Bismuth has a first ionization energy of 703 kJ/mol. The first ionization energy of polonium is 812 kJ/mol. In the gas phase, astatine has a first ionization energy of 899 kJ/mol as a free atom. What is the first ionization energy of radon? It is 1037 kJ/mol.